First-principles data

compound  symmetry  system  method  remark  result  measured
zinc sulfide  P63mc  conduction electrons  r2SCAN with spin–orbit coupling  -  Seebeck coefficient (1e+18 cm⁻³ doping, 300 K) -296 μV K⁻¹; Seebeck coefficient (1e+19 cm⁻³ doping, 300 K) -119 μV K⁻¹; Seebeck coefficient (1e+20 cm⁻³ doping, 300 K) -32 μV K⁻¹  -
RbCuBr3  I4/mmm  -  r2SCAN+rVV10  -  shear modulus of elasticity 7.5 GPa; elastic modulus (E) 20.1 GPa; Poisson ratio (ν) 0.34; D_calc 4.64 g/cm³; bulk modulus of elasticity 19.9 GPa; elastic anisotropy (universal index) 5.2  -
MgRuGa  Pmmm  -  SOGGA  -  mean atomic volume 18 A^3/atom  -
C7H8N4S  P21  -  evGW@r2SCAN  -  computed E_g (direct) 5.782 eV  -
nickel molybdate(1 1 0) surface  Cmcm  terminated by O over Mo and 3 O, from the bulk band edges  HSE06 hybrid DFT  -  surface ionization energy 10.5 eV  -
NbCoNiPt  Pmmm  -  r2SCAN meta-GGA  -  magnetic moment 0.0 μ_B/atom  -
neodymium oxytelluride  I4/mmm  evaluated at temperature T = 300 K  r2SCAN meta-GGA  -  median speed of the phonons responsible for heat conduction along the hardest heat-flow direction 1.8 km s⁻¹; median relaxation time of heat-carrying phonons along the lowest-κ direction 16 ps  -
Sr2YBiCu2O7  Ima2  -  r2SCAN meta-GGA  -  computed E_g (direct) 0.75 eV; computed E_gap with SO coupling 0.47 eV  -
Ta2Fe5SiB2  P4/mbm  -  r2SCAN meta-GGA  -  lightness (L*) 78; CIE 1976 a* coordinate -1; CIE 1976 b* coordinate -1; chroma C* 1  -
interface between Ni2Ga3 and GaN (000-1)  -  -  r2SCAN with HSE06 band edges  this method failed its lab check  n-SBH 1.18 eV; p-SBH 1.98 eV  -
CaHf4N6  Cmcm  -  r2SCAN meta-GGA  -  electron effective mass m_e* along the a direction 0.36 m₀; electron effective mass along b 0.92 m₀; effective electron mass in the c direction 1.9 m₀  -
ScNiCoGe  F-43m  at p = 15 GPa  DFT-LDA  -  density of states N(E) averaged over approximately E_F ± 0.2 eV 0.781 states/eV per atom; average electron speed at the Fermi level 3.073 10⁵ m/s  -
MgNbPt2  P4/mmm  -  r2SCAN-L  -  heat of formation -0.8 eV atom⁻¹  -
AgIn(BF4)2  P-3  -  r2SCAN meta-GGA  -  heat of formation -2.6 eV atom⁻¹  -
AgVO2(SeO3)  Pbcm  -  r2SCAN meta-GGA  -  Δa/a (%) per 1% ΔV/V 0.99; percent change in lattice parameter b per 1% change in volume -0.03; percentage change in lattice constant c for a volume change of 1% 0.03  -
Mo4O11  P1  -  r2SCAN+U  -  mean atoms-in-molecules (AIM) charge on Mo 2.78 e  -
defect chalcopyrite manganese gallium selenide  -  biaxial ε_∥ = -2.4%, (001) plane  PET-OMat-S (machine-learned potential)  without LO-TO splitting  maximum zone-center phonon frequency (no LO-TO splitting) 238 cm⁻¹  unstrained MnGa2Se4 (I-4): highest zone-centre phonon 255.3 cm⁻¹ (single crystal, 295 K, polarised Raman)
BaCr2S4  Pmmn  -  r2SCAN meta-GGA  -  root-mean-square displacement of Ba along one axis at 298 K 0.103 Å; root-mean-square displacement of Cr along one axis at 298 K 0.078 Å; root-mean-square displacement of S along one axis at 298 K 0.087 Å  -
CsZn2(BO3)Cl2  R32  -  HSE06 hybrid DFT  -  computed E_g (direct) 6.00 eV; computed E_gap with SO coupling 5.63 eV  -
C21H15BiO6  R3  -  r2SCAN+rVV10  -  bismuth electric field gradient (V_zz) -18.4 ×10²¹ V/m²; EFG asymmetry parameter η at the Bi site 0.00; magnitude of C_Q(Bi) 188 MHz; highest ν_NQR(Bi) 31.3 MHz  -
Ti6ZnC  R-3  -  r2SCAN meta-GGA  -  titanium electric field gradient (V_zz) -5.03 ×10²¹ V/m²; EFG asymmetry parameter η at the Ti site 0.18; magnitude of C_Q(Ti) 30.0 MHz; highest ν_NQR(Ti) 6.42 MHz; zinc electric field gradient (V_zz) 0.45 ×10²¹ V/m²; EFG asymmetry parameter η at the Zn site 0.00  -
Sr4ZnIn  P4/mmm  +2.4% uniaxial strain along [001]  DFT (PBEsol)  without LO-TO splitting  maximum zone-center phonon frequency (no LO-TO splitting) 112 cm⁻¹  -
Sr2Au4Ga3Si  P-4m2  -  r2SCAN meta-GGA  -  absorptive part of the interband relative permittivity at 3 eV 5.6; absorptive part of the interband relative permittivity at 5 eV 6.0  -
KCdInCl4  P21/m  -  r2SCAN+rVV10  -  indium electric field gradient (V_zz) 2.21 ×10²¹ V/m²; EFG asymmetry parameter η at the In site 0.86; magnitude of C_Q(In) 41.2 MHz; highest ν_NQR(In) 6.44 MHz  -
c-indium oxide  -  complex formed by a substitutional F impurity at the O site and a substitutional C impurity at the O site  r2SCAN meta-GGA  the host may rearrange around C_O–F_O(+5); C_O–F_O(+5) may not be converged  charge-state transition level (5+/3+) referenced to the VBM 1.02 eV  -
Ba6ZnCo5Si6O24  P1  -  HSE06 hybrid DFT  -  computed E_g (direct) 4.43 eV  -
PtTi2Te6  P-31m  -  r2SCAN+rVV10  -  C_abs/V of a small sphere in water (400–700 nm) 11 μm²/μm³; C_abs/V of a small sphere in water (700–1350 nm) 5.2 μm²/μm³  -
Zr3AsTe3  P63/m  -  r2SCAN meta-GGA  -  shear modulus of elasticity 33 GPa; elastic modulus (E) 80 GPa  -
Li2ScNpTe4  P2/m  -  r2SCAN+rVV10  -  computed E_g (direct) 0.34 eV; computed E_gap with SO coupling 0.00 eV  -
LaNi4Ga6  P-6m2  -  r2SCAN meta-GGA  -  lanthanum electric field gradient (V_zz) -8.18 ×10²¹ V/m²; EFG asymmetry parameter η at the La site 0.00; magnitude of C_Q(La) 40.7 MHz; highest ν_NQR(La) 8.73 MHz  -
Cs2NaRuF6  Fm-3m  -  r2SCAN meta-GGA  -  Ru–F nearest-neighbor distance 2.02 Å; Na–F nearest-neighbor distance 2.36 Å; Cs–F nearest-neighbor distance 3.10 Å  -
Mo2GeSi3  C2  -  SG4  -  density of states N(E) averaged over approximately E_F ± 0.2 eV 0.250 states/eV per atom  -